First-principles data

| formula | symmetry | system | functional | result | lab value |
|---|---|---|---|---|---|
| M'-type LuTaO4 | - | - | DFT (r2SCAN) | density 9.73 g/cm³; energy above competing phases -63 meV/atom; cohesive energy 7.43 eV/atom | LuTaO4 (phase not stated): density 9.75 g/cm³ |
| monoclinic K3Na3(NO2)Br5 | Cm, no. 8 | - | DFT (r2SCAN) | formation energy -1.61 eV per atom | - |
| PdHg2Pb2 | P4/mnc | no spin | DFT (r2SCAN) | theoretical band gap 0.00 eV | - |
| 60 nm grain size Al–0.155% Y with Σ5(310) CSL boundaries | - | - | PBE saddle and defect formation energies | activation energy of the metal in the covered boundary 1.05 eV | - |
| tetragonal OsSe2 | P4_2/mnm, no. 136 | - | SevenNet-l3i5 (machine-learned potential) | volume 20.7 Å³ per atom | OsSe2 (Pa-3): volume 17.52 Å³/atom (diffraction) |
| tetragonal Sc3IF8 | I4mm, no. 107 | - | DFT (r2SCAN) | volume 18.2 Å³ per atom | - |
| tetragonal B2AlPSb2 | I-4m2, no. 119 | - | rSCAN | density of states within about 0.2 eV of the Fermi level 0.165 states/eV per atom | - |
| orthorhombic CsBiTa2O7 | Pmc2_1, no. 26 | - | hybrid DFT (HSE06) | theoretical least direct gap 4.79 eV; theoretical band gap with spin-orbit coupling 4.65 eV; density 7.80 g/cm³; energy above competing phases 20 meV/atom | - |
| hexagonal ThNi2H2 | P6/mmm, no. 191 | - | DFT (r2SCAN) | phonon-limited resistivity at 300 K 17.8 μΩ cm | - |
| monoclinic ZrTi2S6 | C2/m, no. 12 | - | r2SCAN, of the electrons alone, at long wavelengths | refractive index 3.504; birefringence 1.323 | - |
| monoclinic Cs3LuCl6 | P2_1/c, no. 14 | - | hybrid DFT (HSE06) | theoretical band gap 6.52 eV | - |
| Nb3ZrN4 | P-6m2 | on the lattice of Hf3ZrN4 | DFT (PBEsol) | theoretical band gap 0.00 eV | - |
| α-quartz SiO2 | - | element: Si, hole: whole | r2SCAN, with a whole hole | first inflection of the Si K edge with a whole hole 1847.5 eV; first peak of the Si K edge with a whole hole 1848.0 eV; cross-section at the first peak of the Si K edge with a whole hole 0.813 Mb; tallest peak of the Si K edge with a whole hole 1848.0 eV | - |
| rhombohedral LiAl(CO3)2 | R-3, no. 148 | - | DFT (r2SCAN) | density 2.95 g/cm³; energy above competing phases -48 meV/atom; cohesive energy 5.84 eV/atom | - |
| DyIr3B2 | P6/mmm | - | DFT (r2SCAN) | logarithmic mean energy of the phonons that couple in r2SCAN 9.4 meV; London penetration depth without defects in r2SCAN 63 nm; coherence length without defects in r2SCAN 61 nm; spread of the superconducting gap over the Fermi surface in r2SCAN 99 %; product of λ and the phonons' mean square energy in r2SCAN 419 meV² | - |
| zinc-blende ZnS | - | uniaxially strained by -1% along [110] | DFT (PBEsol) | longitudinal speed of sound in a polycrystal 5.476 km/s; transverse speed of sound in a polycrystal 2.852 km/s; elastic Debye temperature 355.5 K | unstrained ZnS (F-43m): transverse speed of sound 2.776 km/s (295 K, Voigt-Reuss-Hill average of measured elastic constants); unstrained ZnS (sphalerite, F-43m): longitudinal speed of sound 5.31 km/s, Debye temperature 310 K |